Simulation summary

compound	space group	case	theory	remark	result	experimental value
C5H4O3	P21/c, #14	-	r²SCAN+rVV10	-	ΔHf -0.46 eV/atom	formation enthalpy -0.4339 eV/atom (298.15 K, static-bomb combustion calorimetry)
RhSrAs	P213, #198	-	r²SCAN	-	elastic constant C11 95.9 GPa; elastic constant C12 76.2 GPa; elastic constant C44 32.1 GPa	-
monolayer Sb2Te3 contacted by Sn (100)	-	-	r²SCAN+rVV10 with HSE06 band edges	this method failed a lab check: a barrier's change between two contacts, against spectra	electron barrier height -0.111 eV; hole barrier height 0.845 eV	-
(1 0 0) ZrSe2S surface	P21/m, #11	Se termination above Zr, from the bulk band edges	r²SCAN+rVV10	-	VBM depth below vacuum 5.50 eV	-
SnSe	Cmcm, #63	-	r²SCAN+rVV10	-	energy above the convex hull 128 meV atom⁻¹; cohesive energy 3.43 eV/atom; density ρ 4.91 g/cm^3; SOC-corrected formation energy -0.341 eV/atom	SnSe (Pnma): cohesive energy 619 kJ/mol (heats of formation), formation enthalpy -83.27 kJ/mol (298 K, Knudsen effusion mass spectrometry); SnSe (orthorhombic distorted rock salt, Pnma): density 6.18 g/cm³ (300 K)
VAlMg30O32	P4/mmm, #123	-	r²SCAN+U	-	Al-site Vzz 0.11 ×10²¹ V/m²; EFG asymmetry (Al) 0.00; Al quadrupolar coupling magnitude 0.378 MHz; highest nuclear quadrupole resonance frequency of aluminum 0.113 MHz; V-site Vzz -1.06 ×10²¹ V/m²; EFG asymmetry (V) 0.00	-
Ir(001) on BaO(001) (rock salt structure)	-	-	r²SCAN+rVV10 with HSE06 band edges	-	electron barrier height 1.90 eV	-
AgCoMo6	Pm-3, #200	-	PBEsol	-	length of lattice vector a 4.913 Å	-
InIr2Mg	P4/mmm, #123	neutral magnesium on the iridium site (MgIr), 32-atom supercell, elemental reference states	r²SCAN	-	ΔEf 0.04 eV	-
Al3FeNb2	P63/mmc, #194	-	r²SCAN+SOC	-	orbital contribution to the Nb magnetic moment with spins oriented along the c axis 0.001 Bohr magnetons; orbital contribution to the Fe magnetic moment with spins oriented along the c axis 0.073 Bohr magnetons; orbital contribution to the Nb magnetic moment with spins oriented along the a axis -0.002 Bohr magnetons	-
NASICON-type MgTi4P6O24	-	-	r²SCAN	-	electron effective mass for density of states calculations 17 m₀; NC (300 K) 1.7e+21 per cm³; energy distance from the lowest conduction band to the next 0.01 eV; hole effective mass mh* 2.2 m₀; mdh* 2.9 m₀; NV (300 K) 1.2e+20 per cm³	-
Ba3SrAu2O4Br2	Cm	-	PBEsol	-	εs 8.9	-
RhRu3	P63/mmc, #194	-	r²SCAN	-	CIELAB lightness 88; a* value -2; CIELAB b* (+ yellow, − blue) -1; CIELAB chroma C* 2	-
CoFe4SiB2	I4/mcm, #140	-	phonons alone in PBEsol, with the spins held in order, at 300 K	-	electron mean free path due to electron-phonon scattering at 300 K 2.84 nm; resistivity due to electron-phonon scattering at 300 K 72.81 micro-ohm cm	-
Pd19Pt2Au6O30	Immm	gap: HSE06, wavelength: 193, period: 100, width: 30, height: 150	Meep, on r²SCAN	-	193 nm extinction ratio as a wire-grid polarizer 28.1 dB; wire-grid polarizer transmittance at 193 nm 28 %	-
Sn2PdSr2O8	C2/m, #12	at a temperature of 600 K	r²SCAN	-	lattice thermal conductivity along the a axis 3.8 W m-1 K-1; lattice thermal conductivity along the b axis 5.6 W m-1 K-1; phonon thermal conductivity parallel to c 5.7 W m-1 K-1	-
Ni5Sb	Cmmm, #65	-	r²SCAN	-	θCW 142 K	-
wurtzite LiBr	P63mc	-	r²SCAN	-	elastic constant C11 30.9 GPa; elastic constant C12 17.2 GPa; elastic constant C13 15.2 GPa; elastic constant C33 32.5 GPa; elastic constant C44 6.9 GPa	-
NbZrSc2O	P4/mmm, #123	-	r²SCAN	-	Sc-site Vzz -1.68 ×10²¹ V/m²; EFG asymmetry (Sc) 0.93; Sc quadrupolar coupling magnitude 8.91 MHz; highest nuclear quadrupole resonance frequency of scandium 1.73 MHz; Zr-site Vzz -1.28 ×10²¹ V/m²; EFG asymmetry (Zr) 0.00	-
Au2InSn	P4/mmm	-	r²SCAN	doubtful	average Fermi velocity 9.413 10⁵ m/s	-
IrKRb2O6	Fm-3m, #225	-	GW (G₀W₀@r²SCAN)	-	calculated direct band gap 2.046 eV; median of the optical transition energies 3.611 eV	-
anti-B-sesquioxide-type Mg3N2	-	-	r²SCAN	-	band gap pressure coefficient 50.6 meV/GPa; calculated volume deformation potential of the band gap aV -6.10 eV; calculated change in the smallest direct energy gap per unit volumetric strain -6.05 eV; bulk modulus (K) 121 GPa	-
Sn2ZnBeAs4	I-4, #82	beryllium monovacancy (VBe)	r²SCAN with HSE06 band edges	-	number of unpaired electrons per defect of charge +1 1; number of unpaired electrons per defect of charge 0 0.00; number of unpaired electrons per defect of charge -2 0.00	-
BaZnSe2O8	R-3, #148	at a temperature of 600 K	r²SCAN	-	3rd-order/2nd-order force ratio in percent for thermal displacements with classical statistics 22; percentage share of four-phonon interactions in the scattering of heat-conducting phonons 18; percent of lattice heat conduction due to interband phonon tunneling 36	-
Cd4Mg2Se5Te	P3m1, #156	-	GW (G₀W₀@HSE06)	-	calculated direct band gap 1.614 eV	-
BeCaBaSb2	Cmc21, #36	+1.6% biaxial strain parallel to (100), zero out-of-plane strain	PBEsol	-	lowest q = 0 optical phonon frequency ν_opt (minus sign if imaginary) 52.92 cm⁻¹	-
Be3HgO4	Pmn21, #31	-	r²SCAN+rVV10	-	ΔHf -2.22 eV/atom	-
C4H8Li2O8	P-1, #2	-	r²SCAN+rVV10	-	ΔHf -1.15 eV/atom	-
TaYSr2O6	C2/m, #12	-	r²SCAN	-	energy above the convex hull 7 meV atom⁻¹; cohesive energy 6.73 eV/atom; density ρ 6.36 g/cm^3; SOC-corrected formation energy -3.461 eV/atom	-
Cs2W3O12Te	P63, #173	-	PBE+D3	-	ΔHf -2.04 eV/atom	-
Au (111) [Fm-3m]/Lu2O3 (100) [Ia-3] Schottky contact, lattice match 3	-	-	r²SCAN+rVV10 with HSE06 band edges	this method failed a lab check: a barrier's change between two metals on one substrate	electron barrier height 3.82 eV; hole barrier height 1.89 eV	-
C4H3P3	Pc	-	rVV10	-	ΔHf 0.32 eV/atom	-